First-principles data

* SnPt2Sb3 (Pm), 121Sb Mössbauer resonance: r2SCAN meta-GGA average isomer shift relative to InSb -0.28 mm/s
* glycine sodium nitrate (Na(C2H5O2N)(NO3)) (Cc): HSE06 hybrid DFT theoretical energy band gap 5.38 eV
* In5CrMg (P4/mmm): r2SCAN meta-GGA density of states at the Fermi level 0.39 per eV per atom
* InYNa2Br6 (R3): r²SCAN with spin–orbit coupling VB spin splitting 6 meV, linear spin-splitting coefficient for holes 0.08 eV Å, spin-orbit-induced spin splitting in the conduction band 74 meV
* Sn2PtLa (P21/m): r2SCAN meta-GGA G-modulus 34.4 GPa, Young modulus 91.3 GPa, transverse contraction ratio 0.33, D_calc 9.37 g/cm3, bulk modulus 85.2 GPa, universal anisotropy 0.33
* Sc2AgGa3 (P3m1): PET-OMat-S (machine-learned potential) average volume per atom 18.8 Å^3/atom
* PtNi12Ge3 (P4/mmm): r2SCAN meta-GGA volume magnetization μ_0M 0.26 T, degree of spin polarisation at the Fermi energy -67 %
* CaPdTe (F-43m): B1WC theoretical smallest valence-to-conduction band gap at the same k-point 0.955 eV
* Na5BiO5 (C2/m): r²SCAN shifted to the HSE06 gap refractive index in the long-wavelength limit 1.85, optical dielectric constant 3.41, index of refraction at 589 nm 1.95, long-wavelength refractive-index anisotropy 0.027, birefringence Δn at 589 nm 0.032, direct absorption onset at α = 1 μm⁻¹ 2.94 eV
* LaAs2 (I41/amd): r2SCAN meta-GGA ε_1 at 633 nm 0.43, imaginary part of the dielectric function at 633 nm 11
* MnCu2GeS4 (Pmn21), (110) face, terminated by MnS over CuS, from the bulk band edges: HSE06 hybrid DFT conduction band minimum below the vacuum level 3.64 eV
* Nb4GaS8 (F-43m): r²SCAN+D3 lattice parameter a 9.969 angstrom; vs observed: a = 9.985 Å (293 K, diffraction)